Calculated properties

monoclinic ThBaB$_2$C$_2$ (C2/m), (11$\bar{2}$) surface / DFT (r2SCAN) / WF: 2.3 eV
tetragonal B$_3$N$_2$P (I$\bar{4}$m2) / PBEsol on HSE06 bands with spin–orbit coupling / directionally averaged electron mobility at 300 K: 492.7 cm2/V·s / electron mobility in the ab plane at 300 K: 448.8 cm2/V·s / electron mobility parallel to c at 300 K: 580.4 cm2/V·s / μ$_h$ (300 K, directional average): 116.1 cm2/V·s / basal-plane hole mobility at 300 K: 155.2 cm2/V·s
rhombohedral magnesium cyanamide (R$\bar{3}$m) / DFT (PBEsol) (remark: without LO-TO splitting) / highest optical phonon frequency at Γ: 2145 1/cm
A15 PtTi$_3$ / DFT (PBEsol) / near-Fermi-level density of states (DOS, window half-width ≈ 0.2 eV): 1.175 states/eV per atom / polycrystalline shear modulus in the Voigt-Reuss-Hill approximation: 63.03 GPa / Young's modulus (Voigt–Reuss–Hill average): 168.6 GPa / single-crystal elastic constant C11: 277.1 GPa / single-crystal elastic constant C12: 120.3 GPa / single-crystal elastic constant C44: 54.46 GPa
rhombohedral sodium manganese trifluoride (R3c) / r2SCAN+U / enthalpy of formation: -3.0 eV/atom
orthorhombic Mg$_{44}$Ba$_5$P$_{10}$ (Cmmm), wavelength: 800, thickness: 10 / r2SCAN, for the best-conducting or the mean polarisation (remark: above a zero of ε1 at 3.23 eV that is too damped to count) / lowest plasmon energy ħω_p (highest-conductivity or averaged polarization): 12.02 eV
monoclinic CoRhO$_4$H$_2$ (Cm), spin-unpolarized / r2SCAN+rVV10 / calculated minimum direct energy gap: 1.40 eV
cubic PdBa (Pm$\bar{3}$m) / DFT (r2SCAN) / magnetic moment: 0.0 μ_B/atom
rhombohedral NaNCO (R3m) / DFT (PBEsol) / orientationally averaged effective hole mass (harmonic average): 2.442 mₑ / single-crystal elastic constant C11: 35.12 GPa / single-crystal elastic constant C12: 13.10 GPa / single-crystal elastic constant C13: 20.40 GPa / single-crystal elastic constant C33: 90.75 GPa
tetragonal ZnMgO$_2$ (P4/mmm), applied [001]–[100] shear of +3% / PBE+D3(BJ) / calculated lowest direct band-gap energy E$_{dir}$: 2.709 eV [measured: ZnMgO2 (alloy, P63mc): band gap 4.5 eV (film)]
Ba3CeAcO6 (P3m1) / DFT (r2SCAN) / theoretical density: 6.82 g cm⁻³ / ΔE vs. competing phases: 26 meV per atom / cohesive energy (E$_{coh}$): 5.93 eV/atom
orthorhombic Nb$_2$CaO$_4$ (Pbcm) / Slack's formula on r2SCAN's elastic constants / lattice thermal conductivity estimated with the Slack equation at 300 K: 7.1 W/m-K
rhombohedral aluminum carbide / DFT (r2SCAN) / orientationally averaged effective hole mass (harmonic average): 0.740 mₑ
I2O5 (Pbcn) / r2SCAN+D4 / enthalpy of formation: -0.2 eV/atom [measured: I2O5 (P21/c): formation enthalpy -158.2 kJ/mol]
tetragonal InScCu$_2$S$_4$ (I$\bar{4}$2m) / DFT (r2SCAN) / magnetic moment: 0.0 μ_B/atom
Ta2As (P63/mmc) / r2SCAN+rVV10 / enthalpy of formation: -0.2 eV/atom
CuFe3O6 (C2/m) / r2SCAN+U / V/N: 11 Å3/atom
Ag2CuAsS4 (Pmn21) / DFT (r2SCAN) / theoretical density: 4.79 g cm⁻³ / ΔE vs. competing phases: 26 meV per atom / cohesive energy (E$_{coh}$): 3.21 eV/atom
cubic Li$_8$SO$_3$ (Pm$\bar{3}$m) / DFT (PBEsol) / polycrystalline shear modulus in the Voigt-Reuss-Hill approximation: 45.80 GPa / Young's modulus (Voigt–Reuss–Hill average): 111.8 GPa / maximum phonon frequency at Γ (simulation cell): 736.4 1/cm / Hill-averaged Poisson ratio: 0.221 / aggregate compressional wave velocity V$_P$: 8.146 km s⁻¹ / polycrystalline shear wave velocity: 4.875 km s⁻¹
trigonal CdLuCI (P$\bar{3}$m1) / r2SCAN+D4 / calculated energy band gap: 1.5 eV
hexagonal AgGdGe (P6$_3$mc) / DFT (r2SCAN) / shear modulus μ: 48 GPa / elastic modulus: 121 GPa
orthorhombic Pt$_2$GeSi (Pmc2$_1$), (110) surface, t$_{film}$ = 9.3 Å / DFT (LDA) / near-Fermi-level density of states (DOS, window half-width ≈ 0.2 eV): 0.280 states/eV per atom
rhombohedral AlGaP$_2$ (R3m), keeping the InAlP$_2$ lattice / DFT (PBEsol) / electron band mass: 0.10 mₑ
trigonal Ga$_7$InSe$_8$ (P3m1) / DFT (LDA) / calculated widest band gap in the vicinity of the Fermi level: 0.395 eV / calculated energy gap between occupied and unoccupied states: 0.395 eV